First-principles data

YCuTeS [R-3m] | r2SCAN meta-GGA | computed bandgap energy 1.37 eV
Ga8Zn2Cu3 [P2/m, no. 10] | r2SCAN meta-GGA | mean net atomic charge of Cu from Bader analysis -0.21 e | mean net atomic charge of Zn from Bader analysis -0.02 e | mean net atomic charge of Ga from Bader analysis 0.08 e
weberite-type TaLa3O7 | r2SCAN meta-GGA | directionally averaged hole effective mass (harmonic mean) 2.135 m_e
corundum (aluminum(III) oxide), Zn_{Al}-Si_{Al} pair | r2SCAN meta-GGA | lowest energy found at a separation of 3.85 Å relative to the nearest-neighbor pair (charge state 0) 0.33 eV
C22H42 [P-1, no. 2] | r2SCAN+rVV10 | computed smallest direct band-gap energy Eg,dir 4.92 eV
ScHfP2 [I41/amd], (110) surface, 9.2 Å film | r2SCAN meta-GGA | ⟨dNN⟩ 2.555 Å | slab thickness between the outermost nuclei 7.641 Å | smallest interatomic separation 2.444 Å
ordered Zr0.5Ti1.5Mn [P4/mmm, no. 123] | r2SCAN meta-GGA | CIELAB lightness L* 78 | CIE a* 0.00 | color parameter b* 0.00 | chroma C* 1
Zn2Cu2Ca3P4 [P-3m1, no. 164], neutral point defect Zn_{P} (4-fold site), calculated in a cell of 44 atoms | r2SCAN meta-GGA | computed energy gap between occupied and unoccupied states 0.000 eV
RbCO3 [R-3c, no. 167], ε_biax = -3.6% in the (11-20) plane | HSE06 hybrid DFT | mean atomic volume 20.0 Å³ per atom; vs lab value: unstrained RbCO3 (P21/c): volume 15.37 Å³/atom (diffraction)
Zn3IrRh2Y3 [P-62m, no. 189] | r2SCAN meta-GGA | imaginary dielectric function ε2 (interband only) at 0.5 eV 55 | imaginary dielectric function ε2 (interband only) at 0.75 eV 40 | imaginary dielectric function ε2 (interband only) at 1 eV 46 | imaginary dielectric function ε2 (interband only) at 1.25 eV 42 | imaginary dielectric function ε2 (interband only) at 1.5 eV 27 | imaginary dielectric function ε2 (interband only) at 2 eV 20
Cu2P [Fm-3m, no. 225] | r2SCAN meta-GGA | lattice parameter along the a axis 5.445 Å | theoretical density 6.503 g/cm3 | ⟨dNN⟩ 2.358 Å | avg. distance from Cu to its 4 NNs 2.358 Å; vs lab value: Cu2P (phase not stated): density 6.4 g/cm³
TiCs2I5Br [I4mm, no. 107] | r2SCAN+rVV10 | electron effective mass for density of states calculations 2.9 m_e | effective density of states at the conduction band edge at 300 K 1.2e+20 per cm³ | ΔE to next CB 0.03 eV | hole effective mass mh* 1.1 m_e | density of states effective mass of holes 2.5 m_e | effective valence band density of states (300 K) 9.9e+19 per cm³
amorphous Ni54Ta40P6 alloy | r2SCAN meta-GGA (remark: a learned potential made the glass; some cells are partly ordered) | electrical resistivity at 300 K from the Kubo-Greenwood formula 170 uOhm cm
K3SeO4F [I4/mcm, no. 140], point defect S_{O} | r2SCAN with HSE06 band edges (remark: further charges may be stable) | (2+/+) charge transition level above the VBM 1.12 eV | (2+/+) charge transition level below the CBM 5.09 eV | (+/0) charge transition level above the VBM 1.22 eV | (+/0) charge transition level below the CBM 5.00 eV
Ru3AsP [P-3m1], 2 + 2 superlattice | PET-OMAD-S (machine-learned potential) | polycrystalline shear modulus in the Voigt-Reuss-Hill approximation 66.79 GPa | E_VRH 181.3 GPa | c11 324.4 GPa | c12 200.9 GPa | c13 179.2 GPa | c33 215.4 GPa
Ga3Rh4Ti [P4/mmm, no. 123], (100) surface, Rh2Ga2 termination above TiRh2Ga | r2SCAN meta-GGA | work function 4.90 eV
ScMnTlS3 [Cmcm, no. 63] | r2SCAN meta-GGA | abs(m_spin) on Mn (SOC) 3.90 μ_B
Ga4P3As [Pmm2] | DFT (PBEsol) | ΔHf -0.38 eV atom⁻¹
ZnRuSc2 [P4/mmm, no. 123] | r2SCAN meta-GGA | Vzz(Sc) 0.20 ×10²¹ V/m² | asymmetry parameter of the electric field gradient at Sc 0.00 | absolute value of the nuclear quadrupole coupling constant of scandium 1.08 MHz | highest-frequency Sc NQR line 0.230 MHz | Vzz(Ru) 5.89 ×10²¹ V/m² | asymmetry parameter of the electric field gradient at Ru 0.00
BiSn2Pt3 [Cmcm, no. 63] | r2SCAN meta-GGA | unscreened Drude plasma frequency ħω_p 4.76 eV | lowest principal unscreened plasma frequency 4.30 eV | lowest plasmon energy 14.48 eV | −ε1/ε2 at 633 nm 0.67 | solar-weighted absorptance of an optically thick sample 31 % | VLT (10 nm film) 26 %
CdAuO2 [P-1] | HSE06 hybrid DFT | computed bandgap energy 2.16 eV
Sn3BeRu8Cr4 [Pm-3m, no. 221] | PBEsol+DMFT (remark: not the ground state) | largest screened d-shell local moment in the paramagnetic phase 2.859 μ_B | max. d-shell μ_inst 3.225 μ_B
GaMgSm [P-62m, no. 189] | r2SCAN + SOC (remark: The undoped crystal's own electrons and holes change the coefficient by 10 μV/K or more up to 10²⁰ per cm³ at 300 K, up to 10²¹ at 600 K and up to 10²¹ at 900 K, and the second set's often at heavier doping and lower temperature too. Those values, of which some even have their sign reversed, hang on the overlap, and on giving electrons and holes the same relaxation time. r2SCAN can close a real gap. In the DFT code and without spin-orbit coupling, HSE06 gives these bands no gap) | relaxation-time-normalized electrical conductivity of the undoped crystal at 300 K 31 ×10¹⁸ per Ω m s | relaxation-time-normalized electrical conductivity of the undoped crystal at 600 K 33 ×10¹⁸ per Ω m s | relaxation-time-normalized electrical conductivity of the undoped crystal at 900 K 38 ×10¹⁸ per Ω m s
Al3Fe2La [Cmcm, no. 63] | r2SCAN meta-GGA | La 5d orbital occupancy per atom 2.3 | mean energy of the filled lanthanum 5d states measured from the Fermi level -2.06 eV | La 4f orbital occupancy per atom 0.2 | mean energy of the filled lanthanum 4f states measured from the Fermi level -1.43 eV | Fe 3d orbital occupancy per atom 6.8 | mean energy of the filled iron 3d states measured from the Fermi level -2.31 eV